6H-SiC (P63mc)
functional: DFT (LDA)
average volume per atom: 10.2 A^3/atom
measured: volume 10.36 Å³/atom (6-layer polytype, diffraction)

C30H36Br2N2O4 (No. 2)
functional: r2SCAN+rVV10
E_hull: 159 meV per atom
E_coh: 4.78 eV/atom
mass per unit volume: 1.60 g/cm^3